DFT results

At the QSGW with the vertex level, pyrite RuS2 shows a vertex-corrected QSGW band gap of 1.76 eV and a minimum vertical gap E_g,dir at the vertex-corrected QSGW level of 2.14 eV. Measurements on RuS2 (Pa-3) find a band gap of 1.3 eV (single crystal, optical) and a smallest direct gap of 1.85 eV.